First-principles data

| formula | symmetry | functional | remark | formation energy from the elements [eV per atom] | experimental value |
|---|---|---|---|---|---|
| LaIn$_{3}$ intermetallic | No. 221 | r²SCAN+D3 | - | -0.60 | formation enthalpy = -49.94 kcal/mol (AuCu3 type, 298 K, DTA) |
| barium strontium copper antimonide Ba$_{3}$SrCu$_{4}$Sb$_{4}$ | No. 12 | DFT-r2SCAN | - | -0.83 | - |
| Cl10 Lu6 Pt1 | P1̄, No. 2 | r²SCAN+rVV10 | - | -2.18 | - |
| half-Heusler HfPdSn | F-43m | r²SCAN+D4 | - | -0.78 | - |
| Sb$_{2}$S$_{2}$Te | No. 139 | RPA@r²SCAN | - | -0.09 | - |
| AgGaSn$_{2}$ intermetallic | No. 123 | DFT-r2SCAN | - | 0.18 | - |
| W6GeSi2 | P-62m | DFT-HSE06 | - | 0.13 | - |
| ZnCd$_{3}$SSe$_{2}$Te | No. 1 | DFT-r2SCAN | - | -0.73 | - |
| sodium yttrium plutonium selenide Na$_{4}$Y$_{3}$PuSe$_{8}$ | No. 166 | r²SCAN+rVV10 | - | -1.94 | - |
| potassium chloride KCl$_{2}$ | No. 12 | DFT-r2SCAN | - | -1.52 | - |
| mercury gallium chloride HgGa$_{2}$Cl$_{8}$ | No. 12 | r²SCAN+rVV10 | - | -1.23 | - |
| magnesium yttrium carbide MgY$_{3}$C | No. 221 | N12 | doubtful: it includes the strain energy of another functional's geometry | -0.15 | - |
| Hf3Co | Cmcm | AM05 | doubtful: it includes the strain energy of another functional's geometry | -0.23 | - |
| β-ferrous molybdate | No. 12 | r²SCAN+U | - | -1.84 | formation enthalpy = -1060 kJ/mol (298 K, Kubaschewski's thermochemical tables) |
| AlAsSe$_{3}$ | No. 12 | r²SCAN+rVV10 | - | -0.48 | - |
| potassium metathioborate (KBS$_{2}$) | No. 167 | DFT-r2SCAN | - | -1.02 | - |
| NiAl$_{2}$ intermetallic | No. 189 | MACE-MPA-0 (machine-learned potential) | - | -0.46 | - |
| SrAu$_{3}$Sn intermetallic | No. 107 | DFT-r2SCAN | - | -0.53 | - |
| C$_{7}$H$_{6}$O$_{4}$S$_{3}$ | No. 14 | r²SCAN+rVV10 | - | -0.32 | - |
| TiZnAl$_{6}$ intermetallic | No. 123 | DFT-r2SCAN | - | -0.15 | - |
| FeRh4Zn2Ga | P4/mmm | DFT-r2SCAN | - | -0.53 | - |
| La2Pt4AuP3 | P-4m2 | DFT-r2SCAN | - | -0.97 | - |
| BiCdSiS$_{4}$ | No. 126 | DFT-r2SCAN | - | -0.61 | - |
| tin silicide SnSi$_{5}$ | No. 119 | DFT-PBEsol | - | 0.09 | - |